Values from experiment

- HoRu2Ge2 (CeAl2Ga2 type, I4/mmm, 10 atoms per cell): volume of the unit cell (measured) 173.8 Å³, or 17.38 Å³ per atom
- ErAuIn (Fe2P type, P-62m, 9 atoms per cell): volume of the unit cell (measured) 196.2 Å³, or 21.80 Å³ per atom
- MgTl (Pm-3m, Z = 1, diffraction): volume of the unit cell (measured) 48.03 Å³, or 24.02 Å³ per atom
- Ba3NdRu2O9 (P63/mmc, 30 atoms per cell, diffraction): volume of the unit cell (measured) 448.8 Å³, or 14.96 Å³ per atom
- Mg24Tb5 (αMn type, I-43m, Z = 2): volume of the unit cell (measured) 1436 Å³, or 24.77 Å³ per atom
- K8ThMo6O24 (P-1, Z = 2, 293 K, diffraction): volume of the unit cell (measured) 1298 Å³, or 16.64 Å³ per atom
- Ag2Se (P212121, Z = 4, 290 K, diffraction): volume of the unit cell (measured) 238.3 Å³, or 19.86 Å³ per atom
- K3Ta2Ag3Se8 (C2/c, Z = 4, diffraction): volume of the unit cell (measured) 1919 Å³, or 29.98 Å³ per atom
- Ca(MnSb)2 (P-3m1, 5 atoms per cell, single crystal, 120 K, single-crystal XRD): volume of the unit cell (measured) 131.9 Å³, or 26.39 Å³ per atom
- Sm2Be2GeO7 (P-421m, 24 atoms per cell, diffraction): volume of the unit cell (measured) 275.4 Å³, or 11.47 Å³ per atom
- C4H4NO2S (P21/c, Z = 4, 293 K, diffraction): volume of the unit cell (measured) 529.2 Å³, or 11.02 Å³ per atom
- Ba5Si3 (P4/ncc, 32 atoms per cell, diffraction): volume of the unit cell (measured) 1177 Å³, or 36.77 Å³ per atom